Calculated properties

| formula | space group | system | functional | remark | result | observed |
|---|---|---|---|---|---|---|
| rhombohedral Na$_{2}$ScGaBr$_{6}$ | R3 | - | r²SCAN+rVV10 | - | conduction-band effective mass parallel to the ab plane 2.9 m0; c-axis electron effective mass 2.3 m0 | - |
| Mg(10$\bar{1}$0) on top of CrB(111) | - | - | r²SCAN+rVV10 | - | W$_{sep}$ 2.34 J/m^2; shortest interatomic distance across the interface 2.19 Å; CPD -1.49 eV | - |
| cubic SrY$_{2}$O$_{4}$ | Fd$\bar{3}$m | - | r2SCAN meta-GGA | - | static k value 13.0 | SrY2O4 (Pnma): static permittivity = 15.4 (polycrystal, microwave measurement at 11 GHz) |
| monoclinic La$_{2}$Al$_{3}$Si$_{2}$ | C2/m | - | r2SCAN meta-GGA | - | V/N 21.6 Å3/atom | - |
| EuCuO2 | R-3m | 151Eu Mössbauer spectrum | r2SCAN meta-GGA | - | Eu isomer shift δ (vs. EuF$_{3}$) 0.0 mm/s | - |
| orthorhombic KCuZrS$_{3}$ | Cmcm | vanadium replacing zirconium | r²SCAN with HSE06 band edges | - | unpaired electron count at charge +1 0.00; unpaired electron count at charge 0 1; unpaired electron count at charge -1 2; unpaired electron count at charge -2 3 | - |
| triclinic CuHg$_{2}$GaTe$_{2}$SeS | P1 | - | HISS+SOC | - | effective mass of electrons 0.09 m0 | - |
| rhombohedral LaCuO$_{3}$ | R$\bar{3}$c | - | r²SCAN shifted to the HSE06 gap | - | theoretical absorption threshold measured from the band-gap energy 0.61 eV; direct absorption onset at α = 10 μm⁻¹ 2.40 eV; α$_{dir}$(589 nm) 0.00 per μm; maximum theoretical PV efficiency for a 0.5-micrometer-thick absorber (direct absorption only) 10.6 % | - |
| orthorhombic Y$_{2}$CoCu | Amm2 | - | r²SCAN with spin–orbit coupling | - | net spin magnetization 0.09 T | - |
| BaPdSi3 | I4mm | (100) surface, ending in BaPdSi3 over BaPdSi3 | r2SCAN meta-GGA | - | work function Φ 3.46 eV | - |
| amorphous O$_{0.6}$Y$_{0.4}$ | - | copper at an interstitial site, average over sites | HSE06 hybrid DFT | this method missed its lab check; a learned potential made the glass | vertical level position in the gap measured from E$_{V}$, charge change +3 to +2 1.91 eV; vertical defect level below E$_{c}$, charge state +3 to +2 3.25 eV; vertical level position in the gap measured from E$_{V}$, charge change +2 to +1 3.33 eV; vertical defect level below E$_{c}$, charge state +2 to +1 1.82 eV; vertical level position in the gap measured from E$_{V}$, charge change +1 to +2 0.08 eV; vertical defect level below E$_{c}$, charge state +1 to +2 5.07 eV | - |
| C15H16N2O2 | P21 | - | r²SCAN+rVV10 | - | energy above the ground-state hull 203 meV per atom; cohesion energy 4.93 eV/atom; density 1.40 g/cm3 | - |
| monoclinic V$_{2}$Mo$_{2}$C$_{3}$ | C2/m | - | r2SCAN meta-GGA | - | rigidity modulus 166 GPa; elastic modulus 409 GPa; ν 0.23; density 7.40 g/cm3; modulus of hydrostatic compression 250 GPa; universal anisotropy factor A$_{U}$ 0.19 | - |
| tetragonal Mg$_{2}$SnGeP$_{4}$ | I$\bar{4}$ | - | r2SCAN meta-GGA | - | averaged Mg self-IFC 102 N/m; averaged Sn self-IFC 188 N/m; averaged Ge self-IFC 205 N/m; averaged P self-IFC 163 N/m | - |
| H2SO4 | C2/c | at 6 GPa | HSE06+D3(BJ) | - | theoretical smallest direct gap 9.451 eV | - |
| hexagonal Th$_{5}$Sn$_{4}$ | P6$_{3}$/mcm | - | r2SCAN meta-GGA | - | color coordinate L* 80; CIELAB a* -2; b* 2; C* (CIELAB color) 3 | - |
| WS$_{2}$(0001) on top of Mg$_{2}$Sn(111) | - | - | r²SCAN+rVV10 | - | W$_{sep}$ 0.42 J/m^2; shortest interatomic distance across the interface 2.66 Å; interfacial dipole 0.83 eV | - |
| triclinic SrMgSn(PO$_{4}$)$_{2}$ | P$\bar{1}$ | - | r2SCAN meta-GGA | - | vibrational Helmholtz energy A$_{vib}$ at 50 K 82 meV per atom; vibrational Helmholtz energy A$_{vib}$ at 100 K 80 meV per atom; vibrational Helmholtz energy A$_{vib}$ at 200 K 70 meV per atom; vibrational Helmholtz energy A$_{vib}$ at 298 K 52 meV per atom; vibrational Helmholtz energy A$_{vib}$ at 600 K -34 meV per atom; vibrational Helmholtz energy A$_{vib}$ at 1000 K -200 meV per atom | - |
| trigonal BaGeWO$_{6}$ | P$\bar{3}$1c | - | r2SCAN meta-GGA | - | r2SCAN band gap without spin-orbit coupling 2.79 eV | - |
| trigonal SiC | P3m1 | - | r2SCAN meta-GGA | - | clamped-ion dielectric permittivity ε(∞) 6.58; ε$_{ionic}$ 3.33; optical refractive index 2.57; Δn 0.036; normal-incidence reflectance below the band gap 0.193; electronic dipole polarizability 3.21 Å³ per formula unit | SiC (3C, F-43m): electronic permittivity = 6.52; SiC (phase not stated): size of the birefringence = 0.043 (visible); SiC (wurtzite, P63mc): refractive index = 2.654 |
| Aurivillius-phase CaBi$_{2}$Ta$_{2}$O$_{9}$ | Cmc2$_{1}$ | calculated at 300 K | r2SCAN meta-GGA | - | median mean free path Λ of thermal energy carriers 1.8 nm; median velocity of the phonons responsible for heat conduction 1.8 km/s; median relaxation time of heat-carrying phonons 1.4 ps | - |
| trigonal LiGeSbSe$_{3}$ | P3m1 | - | r2SCAN meta-GGA | - | energy above the ground-state hull 64 meV per atom; cohesion energy 3.11 eV/atom; density 5.22 g/cm3; formation energy with SOC -0.505 eV/atom | - |
| C8H8AgF3N4O3S | P-1 | - | r²SCAN+rVV10 | - | effective mass of electrons 19.00 m0 | - |
| Na6MgBr8 | Fm-3m | - | r²SCAN+rVV10 | - | occupation n_4p per Br atom 5.7; occupied Br 4p band center relative to the valence band maximum -0.95 eV | - |
| AgSnSbS4 | Imma | 121Sb Mössbauer spectrum | r2SCAN meta-GGA | - | Sb isomer shift δ (vs. InSb) -9.34 mm/s; Sb Mössbauer quadrupole coupling constant e²qQ -0.98 mm/s; EFG V$_{zz}$ (Sb) 2.23 ×10²¹ V/m²; EFG asymmetry parameter η at the Sb site 0.80 | - |
| tetragonal RaLaCuO$_{2}$(BO$_{3}$) | P4bm | - | HSE06 hybrid DFT | - | theoretical E$_{g}$^dir 3.34 eV; theoretical SOC-corrected band gap 2.67 eV | - |
| triclinic C$_{6}$H$_{24}$Ba$_{2}$N$_{2}$NiO$_{24}$ | P$\bar{1}$ | - | r²SCAN+U+rVV10 | - | V/N 9.4 Å3/atom | volume = 9.90 Å³/atom (294 K, diffraction) |
| K4TiS4 | P42/nmc | - | r²SCAN+rVV10 | - | V/N 29.1 Å3/atom | - |
| Ca5Zr3F22 | P21212 | - | a hybrid's calculation of manganese's light (HSE06 ΔSCF on r²SCAN+U's structure, scaled to measurement) | - | Mn²⁺ photoluminescence (PL) energy 2.569 eV | - |
| rhombohedral MgNi$_{3}$Sn$_{3}$ | R$\bar{3}$ | - | r2SCAN meta-GGA | - | Re ε$_{r}$ at 633 nm wavelength 3.9; imaginary part of the relative permittivity at 633 nm 25 | - |
| orthorhombic Li$_{2}$TlCrF$_{8}$ | Cmmm | - | r²SCAN+U shifted to the HSE06 gap | - | long-wavelength limit of the optical refractive index n$_{∞}$ 1.57; clamped-ion dielectric permittivity ε(∞) 2.47; real part of the complex refractive index at 589 nm 1.59; long-wavelength Δn 0.110; 589 nm birefringence 0.119; constringence 42 | - |
| rhombohedral SrSnO$_{3}$ | R$\bar{3}$c | - | DFT (PBEsol) | - | lowest optical phonon frequency at Γ (imaginary shown as negative) -28.84 cm-1 | - |